First-principles data

GGA-PBE gives intermetallic TaRuCo2 (P4/mmm) a volume of 13.0 Å³ per atom. GGA-PBEsol predicts that α-quartz SiO2 (P3121) (-0.5% biaxial strain in the (0001) plane) has a volume of 12.8 Å³ per atom. Experiment gives unstrained SiO2 (P3121) a volume of 12.62 Å³/atom (diffraction). r²SCAN predicts that Ca2SbO3(OH)3 (Pmn2_1) has a volume of 10.7 Å³ per atom. r²SCAN gives platinum (at 6 GPa) a volume of 15.0 Å³ per atom. Experimentally, Pt (Fm-3m) at ambient pressure has a volume of 15.09 Å³/atom (diffraction). GGA-PBEsol gives the copper silver oxide Cu3AgO2 (R-3m) a volume of 13.8 Å³ per atom. r²SCAN predicts that the sodium calcium copper antimonide NaCa2Cu3Sb3 (Pmmn) has a volume of 22.6 Å³ per atom. GGA-PBE gives ordered Rb0.75K0.25Cl (Pm-3m) a volume of 36.6 Å³ per atom. r2SCAN+rVV10 gives the rubidium lead selenide Rb2Pb2Se3 (R3) a volume of 34.1 Å³ per atom. r²SCAN gives the rhenium ruthenium boride Re2Ru5B13 (P3m1) a volume of 9.0 Å³ per atom. LAK gives fcc lead a volume of 35.3 Å³ per atom. In the lab, Pb (Fm-3m) shows a volume of 30.32 Å³/atom (diffraction). GGA-PBE predicts that Lu5Ir3 (P63/mcm) has a volume of 22.0 Å³ per atom. r²SCAN predicts that BaCdOS (Cmcm) has a volume of 21.8 Å³ per atom.